First-principles data

ZrCu2As2 [#164] by r2SCAN -> ΔE_f -0.58 eV per atom
Lu2Ir3Si5 [#72] by r2SCAN -> unscreened free-carrier plasma energy ħω_p 2.63 eV, minimum Drude plasma frequency over polarization directions 2.39 eV, lowest bulk plasmon energy 19.95 eV, solar absorptance of an opaque sample 51 %, visible light transmittance of a 10 nm film 37 %, hyperbolic window width 0.00 eV
C2H14N2Nd2O16S4 [P21/c] by HSE06 (remark: 4f levels left out) -> calculated electronic band gap 6.40 eV
Ba2ScInS5 [#36], 300 K by r2SCAN+rVV10 -> cubic-to-harmonic force ratio in percent at classical thermal displacements 20, percentage contribution of four-phonon processes to the scattering of heat-carrying phonons 6, 100 × κ_C/(κ_P + κ_C) 7
C6H8N2O2S2 [P21/c] by r2SCAN+rVV10 -> energy separation between the two highest valence bands 0.00 eV
C15H13FN2S [#2] by r2SCAN+rVV10 shifted to the HSE06 gap -> long-wavelength limit of the optical refractive index n_∞ 1.86, optical permittivity ε_opt 3.47, 589 nm refractive index 1.94, birefringence in the long-wavelength limit 0.490, double refraction for 589 nm light 0.589, V_d 15
silicon carbide [#187] by HSE06 -> calculated direct gap E_g,dir 2.814 eV [experimental value: SiC (3C, F-43m): smallest direct gap 6.0 eV (298 K)]
Mg2Pd5Sb2 [#123] by r2SCAN -> lightness (L*) 82, a* value 2, CIELAB b* (+ yellow, − blue) 3, C* 4
RuRh3 [#139] by r2SCAN -> phonon-limited in-plane resistivity ρ_ab at 300 K 7.482 μΩ cm, phonon contribution to the c-axis resistivity at 300 K 8.843 μΩ cm, λ_ep 0.522, 300 K electron mean free path 5.661 nm
orthorhombic copper cadmium germanium sulfide, H(i) center, growth conditions giving the lowest defect formation energy by r2SCAN with HSE06 band edges -> formation energy (charge +1, Fermi level at VBM) 0.86 eV, formation energy (charge 0, Fermi level at VBM) 2.46 eV, formation energy (charge -1, Fermi level at VBM) 3.14 eV
Hf2Fe3Ga4 [Fmmm] by r2SCAN+SOC -> m_L(Hf) with spins along the c direction -0.020 μB
KLu2NbO6 [#14] by WC (remark: doubtful: it includes the strain energy of another functional's geometry) -> ΔE_f -3.12 eV per atom
C6H2B2Cl2Se4 [#2], P = 2 GPa by HSE06+D3 -> calculated direct gap E_g,dir 3.795 eV
RbCr3S5 [#12] by r2SCAN -> average Bader volume per Rb atom 26.4 Å3, average Bader volume per Cr atom 9.7 Å3, average Bader volume per S atom 24.2 Å3
CsHg2 [#74] by PET-OMat-S (machine-learned potential) (remark: doubtful: it relaxed to a cell whose proportions differ from the given one's by over 8%) -> cell volume per atom 41.9 Å^3/atom
BaMg2Ag4Al [#166] by r2SCAN -> cell volume per atom 22.9 Å^3/atom
Tl3ScU2Se6 [C2/m] by HSE06 -> calculated electronic band gap 1.33 eV
Ag5F [Cm] by r2SCAN -> V_zz(F) 3.46 ×10²¹ V/m², EFG asymmetry parameter η at the F site 0.72
chalcopyrite lithium indium telluride by r2SCAN+rVV10 -> lattice thermal conductivity along the most conductive direction at 300 K (BTE, r2SCAN) 5.24 W m-1 K-1
TiTeSe2S2 [#2], +3.6% equibiaxial strain in (100), other strain components zero by rVV10 -> calculated direct gap E_g,dir 0.244 eV
2D heterostructure SbI3/Bi2Te3 by r2SCAN+rVV10 with HSE06 band edges (remark: this method failed a lab check: barrier for holes) -> VBO (bottom layer relative to the top layer) 0.821 eV
Tl3BiPu2S6 [#12] by r2SCAN+rVV10 -> 6s-projected electron count per Tl site in the occupied bands 1.9, barycentre of the filled part of the Tl 6s band referenced to the valence band edge E_v -4.82 eV, 6p-projected electron count per Tl site in the occupied bands 0.9, 6s-projected electron count per Bi site in the occupied bands 1.9, barycentre of the filled part of the Bi 6s band referenced to the valence band edge E_v -10.43 eV, 6p-projected electron count per Bi site in the occupied bands 2.1
strontium hafnate [#127], holes by r2SCAN+SOC -> Seebeck coefficient (1e+18 cm⁻³ doping, 300 K) 662 μV/K, Seebeck coefficient (1e+19 cm⁻³ doping, 300 K) 465 μV/K, Seebeck coefficient (1e+20 cm⁻³ doping, 300 K) 273 μV/K, Seebeck coefficient (1e+21 cm⁻³ doping, 300 K) 120 μV/K
chalcopyrite zinc germanium arsenide [#122] by HSE06 -> calculated electronic band gap 1.04 eV [experimental value: band gap 1.15 eV]
NaPrTe2 [#227], 300 K by r2SCAN+rVV10 -> phonon frequency below which 50% of the heat is carried 26 cm-1, phonon frequency below which 90% of the heat is carried 89 cm-1
CdZn2Sn3N6(110) slab [#122] by r2SCAN+rVV10 -> surface energy 1.80 J/m2
PrIrGe [#62] by r2SCAN -> 4p-projected electron count per Ge site in the occupied bands 2.8, band center ε_4p − E_F of occupied Ge states -3.49 eV
LaRuZn4 [#216] by HISS+SOC -> calculated electronic band gap 0.00 eV
La3GaO6 [#36], Cr(Ga) center, growth conditions giving the lowest defect formation energy by r2SCAN with HSE06 band edges -> formation energy (charge +3, Fermi level at VBM) -5.27 eV, formation energy (charge +2, Fermi level at VBM) -4.00 eV, formation energy (charge +1, Fermi level at VBM) -2.13 eV, formation energy (charge 0, Fermi level at VBM) 1.30 eV, formation energy (charge -1, Fermi level at VBM) 5.31 eV, formation energy (charge -2, Fermi level at VBM) 9.80 eV
BaNi2Rh [R3m] by r2SCAN -> avg. Bader charge (Ba) 1.21 e, avg. Bader charge (Ni) -0.24 e, avg. Bader charge (Rh) -0.73 e
C15H16INO [P-1] by r2SCAN+rVV10 shifted to the HSE06 gap -> calculated absorption onset relative to the band gap 0.07 eV, optical absorption edge at 10 μm⁻¹ (direct transitions only) 2.57 eV, α_direct at λ = 589 nm 0.00 per μm, ideal solar cell efficiency η (thickness L = 0.5 μm, direct absorption) 12.2 %
film of monoclinic Ir4Si5 (001) on monoclinic YTaO4 (010) by r2SCAN+rVV10 with HSE06 band edges (remark: this method failed a lab check: a barrier's change between two metals on one substrate) -> n-type SBH 0.880 eV, p-type SBH 4.75 eV